First-principles data

DFT (LDA) gives α-tellurium dioxide a mean high-frequency relative permittivity of 5.475, a polarization-averaged long-wavelength refractive index of 2.340 and a birefringence (ne − no) of 0.162. Experimentally, it has an electronic permittivity of 5.38 (alpha, tetragonal paratellurite, single crystal, along c, 300 K, FT-IR reflectance), a refractive index of 2.26 (at 633 nm) and a size of the birefringence of 0.16 (paratellurite, single crystal, at 589 nm).
DFT-r2SCAN predicts that cubic cobalt palladium telluride (Co2PdTe4) (Fd-3m) has a spectral reflectance R(λ) at 450 nm of 47 %, a spectral reflectance R(λ) at 550 nm of 49 %, a spectral reflectance R(λ) at 633 nm of 48 % and a spectral reflectance R(λ) at 650 nm of 48 %.
DFT-PBEsol predicts that LiAlH2 (Cmcm) has an atomic volume of 12.7 Å^3/atom.
DFT-r2SCAN predicts that AcMn2P2 (I4/mmm) has a bulk modulus B0 of 76 GPa.